* RuRb₂Cl₅F (space group No. 107): r2SCAN+rVV10 Néel temperature T_N 20 K, magnetic ordering temperature in the mean-field approximation 26 K, θ_CW -29 K, spin wave (SW) bandwidth W_SW 7.0 meV, speed of the fastest magnons 5.0 km/s, lowest magnon propagation speed 3.6 km/s
* RhSF (space group No. 156), N incorporated on the S sublattice: DD-RSH-CAM (0/+1) charge transition level above the VBM 0.19 eV, (0/+1) charge transition level below the CBM 2.20 eV, (-1/0) charge transition level above the VBM 2.15 eV, (-1/0) charge transition level below the CBM 0.24 eV
* Zn₆PdRh (space group No. 123): DFT (r2SCAN) bulk modulus 140 GPa
* VK₂FrO₄ (space group No. 121): r2SCAN+U ΔH_f -2.27 eV per atom
* Zr2Ni2AlSb (space group I-42d), holes: r2SCAN with spin–orbit coupling (remark: The undoped crystal's own electrons and holes change the coefficient by 10 μV/K or more up to 10¹⁹ per cm³ at 600 K and up to 10²⁰ at 900 K, and the second set's often at heavier doping and lower temperature too. Those values, of which some even have their sign reversed, hang on the gap, and on giving electrons and holes the same relaxation time. HSE06 gives these bands a gap of 0.71 eV) S at carrier concentration 1e+18 cm⁻³ and T = 900 K -303 μV K⁻¹, S at carrier concentration 1e+19 cm⁻³ and T = 900 K -154 μV K⁻¹, S at carrier concentration 1e+20 cm⁻³ and T = 900 K 383 μV K⁻¹, S at carrier concentration 1e+21 cm⁻³ and T = 900 K 241 μV K⁻¹
* SnCl₂F (space group No. 139), at 2 GPa: PBEsol+D3(BJ) conduction-band effective mass 0.22 m₀
* α-quartz silicon dioxide, Li at an interstitial site paired with Al incorporated on the Si sublattice: PBE0 (0/+1) charge transition level above the VBM 0.66 eV
* MoO₉HS₂ (space group No. 14): r2SCAN+U+rVV10 single-layer thickness (outermost atoms, center to center) 8.07 Å, bulk layer spacing d 8.19 Å, closest interlayer contact distance 2.80 Å
* MgLu2Ag (space group Fm-3m): PET-OMat-S (machine-learned potential) ΔH_f -0.15 eV per atom
* SnNa₅P₃ (space group No. 14), at 300 K: DFT (r2SCAN) phononic part of the thermal conductivity for heat flow along the crystallographic a axis 0.93 W/m-K, b-direction phonon thermal conductivity k_ph 0.75 W/m-K, c-axis phonon thermal conductivity k_ph 0.72 W/m-K
* LaYIn2 (space group P4/mmm): DFT (r2SCAN) ΔH_f -0.59 eV per atom
* Ta₂P₃ (space group No. 187): DFT (PBEsol) theoretical energy gap 0.00 eV
* Ruddlesden–Popper Ti₂Nd₂O₅S₂, n-type carriers: hybrid DFT (HSE06) S at carrier concentration 1e+18 cm⁻³ and T = 900 K -667 μV K⁻¹, S at carrier concentration 1e+19 cm⁻³ and T = 900 K -468 μV K⁻¹, S at carrier concentration 1e+20 cm⁻³ and T = 900 K -271 μV K⁻¹, S at carrier concentration 1e+21 cm⁻³ and T = 900 K -90 μV K⁻¹
* CuIr₆Fe (space group No. 123), -2.4% uniaxial strain along [110]: DFT (r2SCAN) mean strain normal to the load axis 0.718 %
* ZnPdCa (space group No. 62): BEEF-vdW volumetric mass density 5.55 g/cc, DOS at E_F 0.41 per eV per atom
* C6H6CdN8O4 (space group C2/c): r2SCAN+rVV10 convex hull distance ΔE_hull 278 meV atom⁻¹, cohesive energy per atom 4.72 eV per atom, volumetric mass density 2.31 g/cc
* CrVCl₄I₂ (space group No. 12): hybrid DFT (HSE06) (remark: not the ground state) highest spin moment of any atom 2.948 μ_B
* PuUNa₂Se₄ (space group No. 10): r2SCAN+rVV10 U-site μ_spin magnitude (incl. SOC) 2.41 μ_B, Pu-site μ_spin magnitude (incl. SOC) 4.78 μ_B, net spin moment μ_S from a spin-orbit calculation 7.75 μB per formula unit
* V4Ru5Ir (space group C2/m): DFT (r2SCAN) (remark: metallic, and in good metals electrons carry most of the heat) B/G 2.25, compressional wave velocity 6.40 km/s, transverse sound velocity 3.38 km/s, v_m 3.78 km/s, Debye temperature 472 K, theoretical minimum κ_L 1.3 W/m-K
* Ba2NF (space group R-3m), +2.4% biaxial strain in the (0001) plane: optB88-vdW ΔE vs. the undeformed cell 7.228 meV atom⁻¹, mean biaxial stress (tension positive) 2.179 GPa
* TbN (space group Fm-3m): vdW-DF-cx bulk modulus 172 GPa; vs measured: bulk modulus 176 GPa (high-pressure X-ray powder diffraction to 43 GPa)
* ZnCuCoLa₂ (space group No. 11): DFT (r2SCAN) 5d-projected electron count per La site in the occupied bands 2.5, occupied La 5d band centre relative to E_F -1.93 eV, 4f-projected electron count per La site in the occupied bands 0.2, occupied La 4f band centre relative to E_F -1.37 eV, 3d-projected electron count per Co site in the occupied bands 8.0, occupied Co 3d band centre relative to E_F -1.48 eV
* PtMgLiSb (space group No. 216): DFT (PBEsol) atomic volume 16.8 A^3/atom
* ordered Mg₀.₇₅Zn₀.₂₅Se (space group No. 38), +2% biaxial strain in the (010) plane, other dimensions held: DFT (PBEsol) (remark: without LO-TO splitting) maximum zone-center phonon frequency (no LO-TO splitting) 294 1/cm